{"formula": "monoclinic C8H6MoO3", "sg": "P21/c", "xc": "r2SCAN+rVV10", "average volume per atom [A^3/atom]": 11}
{"formula": "cubic Y4FeGa12", "sg": "Im-3m", "xc": "r2SCAN", "average volume per atom [A^3/atom]": 18, "expt.": "volume = 18.48 Å³/atom (298 K, diffraction)"}
{"formula": "monoclinic LuYO2(O2)", "sg": "Cm", "xc": "r2SCAN", "average volume per atom [A^3/atom]": 13}
{"formula": "monoclinic C4H6N6S3", "sg": "C2/c", "xc": "r2SCAN+D3(BJ)", "average volume per atom [A^3/atom]": 12}